Calculated properties

## IrSbP [No. 14]
SevenNet-0 (machine-learned potential) results
lowest optical phonon at the zone centre (negative if imaginary): 47.79 cm⁻¹

## D011 NiAl3
r²SCAN results
percent change of axes for 1 percent of volume (a): 0.31
percent change of axes for 1 percent of volume (b): 0.32
percent change of axes for 1 percent of volume (c): 0.36

## LaYPdAu [No. 216]
r²SCAN results
formation energy: -0.81 eV per atom

## MgO, (210) surface, a half-occupied layer of MgO termination above MgO
r²SCAN results
filled surface states above valence top: 0.21 eV
empty surface states below conduction bottom: 1.75 eV
tensile surface stress averaged over directions: 1.8 N/m

## CaMg2N2 [No. 164], O-on-N substitution
HSE06 results
transition level above valence band (+1/0): 3.24 eV
transition level below conduction band (+1/0): 0.01 eV

## Y5IrGe2 [No. 62]
r²SCAN results
states at the Fermi level per eV per atom of its element (Y 4d): 0.81
states at the Fermi level per eV per atom of its element (Ir 5d): 0.17
states at the Fermi level per eV per atom of its element (Ge 4s): 0.015
states at the Fermi level per eV per atom of its element (Ge 4p): 0.30

## NiCrV4O12 [No. 1]
r²SCAN+U results
Curie temperature: 42 K
mean field temperature: 158 K
Curie Weiss temperature: 60 K
magnon bandwidth: 120 meV
spin wave stiffness: 90 meV Å²
exchange stiffness: 0.31 pJ/m

## Nb2V3Ga [No. 166]
r²SCAN results
interband ε2 (0.5 eV): 140
interband ε2 (0.75 eV): 64
interband ε2 (1 eV): 39
interband ε2 (1.25 eV): 32
interband ε2 (1.5 eV): 32
interband ε2 (2 eV): 30

## Ca2RuO4 [No. 61], (001) surface
r²SCAN results
surface energy: 0.83 J/m²

## Cu2ZnSnSTe3 [No. 8]
MACE-MPA-0 (machine-learned potential) results
remark: without LO-TO splitting
highest zone-center phonon frequency: 265 cm⁻¹

## Sr2Au3Zn4Sn [No. 115]
r²SCAN results
formation energy: -0.52 eV per atom

## full-Heusler TiCo2Si
r²SCAN results
volume: 11.7 Å³ per atom

## CdIn4P4S [No. 160], biaxially strained by +1% in the (0001) plane
HSE06 results
volume: 26.0 Å³ per atom

## Hf6Zn7 [No. 166]
r²SCAN results
mean Bader basin volume (Hf): 18.0 Å³
mean Bader basin volume (Zn): 16.6 Å³

## Ba2ZnO3 [No. 15], hole carriers
r²SCAN + spin-orbit coupling results
remark: The holes are so heavy that they may hop rather than move in bands, which the calculation assumes
Seebeck coefficient at 600 K (doping 1e+18 per cm³): 840 μV/K
Seebeck coefficient at 600 K (doping 1e+19 per cm³): 641 μV/K
Seebeck coefficient at 600 K (doping 1e+20 per cm³): 443 μV/K
Seebeck coefficient at 600 K (doping 1e+21 per cm³): 246 μV/K

## LiBe3BO5 [No. 31]
diffusion Monte Carlo on cohesion (with LDA's fixed nodes, against r²SCAN) results
correction by diffusion Monte Carlo to the cohesive energy: -0.11 eV per atom

## LaPt5 on ZnO(0001)
r²SCAN with HSE06 band edges results
remark: this method failed its lab check
electron barrier: -0.71 eV
hole barrier: 3.21 eV

## Sn2S3 [No. 11]
HSE06 results
calculated least direct gap: 1.20 eV
calculated band gap with spin-orbit coupling: 0.95 eV
calculated least direct gap with spin-orbit coupling: 1.20 eV
experiment: Sn2S3 (Pnma): band gap 1.1 eV (single crystal, XPS and inverse photoemission)

## CeFe2H6 [No. 191]
r²SCAN results
magnetisation: 0.89 T

## MgAg3Zn4 [Immm]
r²SCAN results
states at the Fermi level per eV per atom of its element (Ag 4d): 0.033
states at the Fermi level per eV per atom of its element (Zn 3d): 0.004

## BaRh4O8 [No. 166]
r²SCAN results
mean Bader charge (Ba): 1.69 e
mean Bader charge (Rh): 1.47 e
mean Bader charge (O): -0.95 e

## SrSnHgO2Cl2 [No. 8]
r²SCAN results
hole mass (harmonic mean over directions): 1.854 m_e
shear modulus (Hill average): 16.39 GPa
Young's modulus (Hill average): 42.99 GPa
Poisson's ratio (Hill average): 0.312
longitudinal speed of sound in a polycrystal: 3.268 km/s

## SrTi4O8 [No. 2]
r²SCAN+U results
rms displacement at 298 K (Sr, a): 0.115 Å
rms displacement at 298 K (Sr, b): 0.109 Å
rms displacement at 298 K (Sr, c): 0.088 Å
rms displacement at 298 K (Ti, a): 0.062 Å
rms displacement at 298 K (Ti, b): 0.064 Å
rms displacement at 298 K (Ti, c): 0.091 Å

## Ca7Au(O2)8 [No. 1], (011) surface
PBEsol results
surface energy: 0.58 J/m²